| formula | symmetry | case | experimental value | method | mean atomic volume [A^3/atom] |
|---|---|---|---|---|---|
| Mg2P2Se6 | R-3 | - | volume = 23.91 Å³/atom (diffraction) | r2SCAN+rVV10 | 23.9 |
| CdTe | P42/mnm | - | CdTe (F-43m): volume = 34.01 Å³/atom (diffraction) | PET-MAD-S 1.6 (machine-learned potential) | 37.0 |
| Sr2HgP2 | I4/mmm | - | - | DFT-HSE06 | 31.3 |
| Ru2SiO7 | P2221 | - | - | r2SCAN+rVV10 | 11.2 |
| orthorhombic MgSc₃C₄ | Immm, #71 | - | - | DFT-r2SCAN | 12.1 |
| tetragonal ordered Si₀.₁₂₅Ge₀.₈₇₅ | P4̄m2, #115 | uniaxial [001] strain of -3% | - | Tersoff (force field) | 22.0 |
| monoclinic Ga₂Fe₃Nb | C2/m, #12 | - | - | DFT-r2SCAN | 13.4 |
| hexagonal Sr₃CoC₃N₃ | P6₃/m, #176 | - | - | DFT-r2SCAN | 17.6 |
| Rh2Ni | P-3m1 | - | - | PET-OMat-S (machine-learned potential) | 13.1 |
| CuCoCr2Te6 | Cm | - | - | r2SCAN+rVV10 | 24.7 |
| hexagonal GaAuGe | P6₃mc, #186 | - | - | DFT-r2SCAN | 20.9 |
| AgAlGe2O6 | C2/c | - | - | DFT-r2SCAN | 13.8 |
| monoclinic ordered K₁.₅Na₀.₅TlCl₃ | C2/m, #12 | - | - | r2SCAN+rVV10 | 29.6 |
| tetragonal Pd₃NiLa₂Ge₄ | P4̄m2, #115 | - | - | DFT-r2SCAN | 19.0 |
| EuO | Fm-3m | - | volume = 17.01 Å³/atom (diffraction) | HSEsol | 16.2 |
| tetragonal CuPtTi | P4/nmm, #129 | - | - | DFT-PBEsol | 14.3 |
| monoclinic MgCuNaSe₂ | P2/c, #13 | - | - | DFT-r2SCAN | 23.6 |
| tetragonal Au₂Ba | I4₁/amd, #141 | - | Au2Ba (P6/mmm): volume = 27.44 Å³/atom (diffraction) | DFT-r2SCAN | 29.1 |
| CsTc(PO4)2 | R-3 | - | - | DFT-r2SCAN | 15.7 |
| Cd2LaRh | Cmcm | +3% uniaxial strain along [010] | - | DFT-r2SCAN | 23.1 |
| hexagonal Ga₃Ni₂Y | P6/mmm, #191 | - | - | DFT-r2SCAN | 15.4 |
| C12H18Cu4I4N4 | P-1 | - | volume = 12.21 Å³/atom (200 K, diffraction) | r2SCAN+rVV10 | 11.6 |
| Ga4PAs2Sb | Pmm2 | - | - | DFT (LDA) | 22.7 |
| orthorhombic ScAs₃Se₆ | Pmn2₁, #31 | - | - | r2SCAN+rVV10 | 25.4 |
| tetragonal SnCu₅As | P4/mmm, #123 | - | - | DFT-r2SCAN | 14.6 |
| monoclinic ordered NiGe₀.₅Si₀.₅ | P2₁, #4 | - | - | vdW-DF3-opt1 | 12.1 |
| PrSc3S6 | P21/m | - | - | DFT-r2SCAN | 21.0 |
| tetragonal GaAu₂LuS₄ | I4̄, #82 | - | - | DFT-HSE06 | 23.3 |
| monoclinic Sn₂Pd₃Ca | C2/m, #12 | - | - | DFT-r2SCAN | 20.5 |
| hexagonal CuNd₃GeSe₇ | P6₃, #173 | - | - | r2SCAN+rVV10 | 24.5 |
| tetragonal ordered Zr₂Ga₀.₅Al₀.₅ | P4/mcc, #124 | - | - | DFT-r2SCAN | 20.7 |
| orthorhombic Pt₂Co | Immm, #71 | - | - | DFT-HSE06 | 14.5 |